Computed values

Q: What does r2SCAN give for ordered Cu3In0.5Ga0.5 [Pmm2]?
A: The E_hull is 28 meV atom⁻¹, the energy of cohesion is 3.62 eV atom⁻¹, the density of states at the Fermi level is 0.31 per eV per atom, the unenhanced Sommerfeld coefficient γ is 2.88 mJ/(mol K²) and the D_calc is 9.04 g/cc.

Q: What does r²SCAN+U give for Ni3PdO6 [R3]?
A: The vibrational contribution to the entropy at 50 K is 4 J/(mol K), the vibrational contribution to the entropy at 100 K is 26 J/(mol K), the vibrational contribution to the entropy at 200 K is 91 J/(mol K), the vibrational contribution to the entropy at 298 K is 155 J/(mol K), the vibrational contribution to the entropy at 600 K is 302 J/(mol K) and the vibrational contribution to the entropy at 1000 K is 422 J/(mol K).

Task: estimate the PBEsol+DMFT result for Ta2WVC4 [Pmm2].
Answer: γel 15.480 mJ/(mol K²)

Task: estimate the r2SCAN result for Co2NiCuN [P4/mmm].
Answer: E_hull 68 meV atom⁻¹, energy of cohesion 4.51 eV atom⁻¹, density of states at the Fermi level 0.63 per eV per atom, unenhanced Sommerfeld coefficient γ 7.35 mJ/(mol K²) and D_calc 8.19 g/cc

Q: What does PBEsol+DMFT give for Na2VS2F [C2/m]?
A: The γel is 11.850 mJ/(mol K²).

Task: estimate the r2SCAN result for Ru3Sn7 [Im-3m].
Answer: vibrational contribution to the entropy at 50 K 44 J/(mol K), vibrational contribution to the entropy at 100 K 140 J/(mol K), vibrational contribution to the entropy at 200 K 285 J/(mol K), vibrational contribution to the entropy at 298 K 379 J/(mol K), vibrational contribution to the entropy at 600 K 549 J/(mol K) and vibrational contribution to the entropy at 1000 K 676 J/(mol K)

Task: estimate the PBEsol+DMFT at 600 K with a fixed double counting result for YNi4Cu8 [I4/mmm].
Answer: smaller of the magnetic-ion shares of the valence and conduction band edge states in DMFT, taken as 0 when no gap exists or a wide band sets it 0.00 % and electronic heat capacity coefficient by DMFT 17.3 mJ/(mol K²)

Task: estimate the r2SCAN result for CrAl3 [Pmmn].
Answer: E_hull 22 meV atom⁻¹, energy of cohesion 3.74 eV atom⁻¹, density of states at the Fermi level 0.25 per eV per atom, unenhanced Sommerfeld coefficient γ 2.40 mJ/(mol K²) and D_calc 3.75 g/cc

Q: What does r2SCAN give for YRh4B4 [P42/nmc]?
A: The superconducting energy gap is 2.2 meV, the relative variation of the superconducting energy gap Δ is 37 %, the λL is 74 nm, the coherence length is 17 nm, the γ (with electron-phonon mass enhancement) is 22 mJ/(K² mol of formula units) and the N(EF) for both spins is 0.50 per eV per atom.
Experiment gives it a Sommerfeld coefficient of 21.96 mJ/(mol K²) (CeCo4B4 type, heat capacity).

Q: What does r²SCAN+rVV10 give for Ag5Sn2Te7 [C2]?
A: The E_hull is 38 meV atom⁻¹, the energy of cohesion is 2.99 eV atom⁻¹, the density of states at the Fermi level is 0.37 per eV per atom, the unenhanced Sommerfeld coefficient γ is 12.2 mJ/(mol K²), the D_calc is 6.11 g/cc and the ΔEf with SOC is -0.106 eV atom⁻¹.

Q: What does r2SCAN give for HfZr2NbN4 [P2/m]?
A: The E_hull is 79 meV atom⁻¹, the energy of cohesion is 7.14 eV atom⁻¹, the density of states at the Fermi level is 0.37 per eV per atom, the unenhanced Sommerfeld coefficient γ is 6.96 mJ/(mol K²), the D_calc is 9.12 g/cc and the ΔEf with SOC is -1.727 eV atom⁻¹.

Q: What does r2SCAN give for YSc2Mg6 [P6/mmm]?
A: The E_hull is 40 meV atom⁻¹, the energy of cohesion is 2.52 eV atom⁻¹, the density of states at the Fermi level is 0.76 per eV per atom, the unenhanced Sommerfeld coefficient γ is 16.20 mJ/(mol K²) and the D_calc is 2.46 g/cc.

Task: estimate the r2SCAN result for Ba2Pd3PtGa4 [P-4m2].
Answer: E_hull 47 meV atom⁻¹, energy of cohesion 4.08 eV atom⁻¹, density of states at the Fermi level 0.52 per eV per atom, unenhanced Sommerfeld coefficient γ 12.4 mJ/(mol K²), D_calc 8.35 g/cc and ΔEf with SOC -0.728 eV atom⁻¹

Q: What does r2SCAN give for LaPdGa3 [I-4m2]?
A: The E_hull is 47 meV atom⁻¹, the energy of cohesion is 4.08 eV atom⁻¹, the density of states at the Fermi level is 0.38 per eV per atom, the unenhanced Sommerfeld coefficient γ is 4.45 mJ/(mol K²) and the D_calc is 7.67 g/cc.

Q: What does PBEsol+DMFT give for NiAuSn4 [P4/mmm]?
A: The γel is 6.120 mJ/(mol K²).

Q: What does PBEsol give for MgGa3 [P4/mmm]?
A: The lowest zone-centre optic mode frequency (negative when imaginary) is 97.96 cm-1, the linear CTE α_avg (300 K) is 27.76 ppm/K, the mean Gruneisen parameter ⟨γ⟩ (300 K) is 2.114, the heat capacity Cp at 300 K is 102.48 J/(mol K) and the entropy at 298.15 K is 166.12 J/(mol K).

Task: estimate the r²SCAN+rVV10 result for Al2SeS2 [I41md].
Answer: vibrational contribution to the entropy at 50 K 15.5 J/(mol K), vibrational contribution to the entropy at 100 K 43.0 J/(mol K), vibrational contribution to the entropy at 200 K 92.5 J/(mol K), vibrational contribution to the entropy at 298 K 132.0 J/(mol K), vibrational contribution to the entropy at 600 K 212.0 J/(mol K) and vibrational contribution to the entropy at 1000 K 274.0 J/(mol K)

Q: What does r2SCAN give for TlMnNpS4 [P21/m]?
A: The E_hull is 99 meV atom⁻¹, the energy of cohesion is 4.22 eV atom⁻¹, the density of states at the Fermi level is 0.16 per eV per atom, the unenhanced Sommerfeld coefficient γ is 2.59 mJ/(mol K²), the D_calc is 6.07 g/cc and the ΔEf with SOC is -1.117 eV atom⁻¹.

Task: estimate the r2SCAN result for TaPd4Pt [C2/m].
Answer: E_hull 101 meV atom⁻¹, energy of cohesion 5.38 eV atom⁻¹, density of states at the Fermi level 0.71 per eV per atom, unenhanced Sommerfeld coefficient γ 9.96 mJ/(mol K²), D_calc 14.62 g/cc and ΔEf with SOC -0.370 eV atom⁻¹

Q: What does r2SCAN give for Hf2C [R-3m]?
A: The E_hull is 38 meV atom⁻¹, the energy of cohesion is 7.52 eV atom⁻¹, the density of states at the Fermi level is 0.65 per eV per atom, the unenhanced Sommerfeld coefficient γ is 4.59 mJ/(mol K²), the D_calc is 12.5 g/cc and the ΔEf with SOC is -0.738 eV atom⁻¹.

Q: What does r2SCAN give for GaW4S8 [F-43m]?
A: The E_hull is 76 meV atom⁻¹, the energy of cohesion is 5.26 eV atom⁻¹, the density of states at the Fermi level is 0.63 per eV per atom, the unenhanced Sommerfeld coefficient γ is 19.4 mJ/(mol K²), the D_calc is 7.58 g/cc and the ΔEf with SOC is -0.766 eV atom⁻¹.

Task: estimate the r²SCAN+rVV10 result for glassy Hf0.85Lu0.09Si0.06O0.78N0.78 (remark: a learned potential made the glass).
Answer: S_vib(300 K) 2.50 k_B per atom and zero-point energy per atom 69.0 meV atom⁻¹

Q: What does r2SCAN give for La2Ni2In [P4/mbm]?
A: The E_hull is 16 meV atom⁻¹, the energy of cohesion is 4.35 eV atom⁻¹, the density of states at the Fermi level is 0.68 per eV per atom, the unenhanced Sommerfeld coefficient γ is 8.05 mJ/(mol K²) and the D_calc is 7.51 g/cc.
Measurements on La2Ni2In (P4/mbm) find a Sommerfeld coefficient of 13 mJ/(mol K²) (from 1 to 4 K, from the heat capacity, on single crystals).

Q: What does r²SCAN+rVV10 give for SrMo2O5(SeO3)2 [P-1]?
A: The constant-volume heat capacity at 50 K is 58 J/(mol K), the constant-volume heat capacity at 100 K is 141 J/(mol K), the constant-volume heat capacity at 200 K is 242 J/(mol K), the constant-volume heat capacity at 298 K is 296 J/(mol K), the constant-volume heat capacity at 600 K is 363 J/(mol K) and the constant-volume heat capacity at 1000 K is 384 J/(mol K).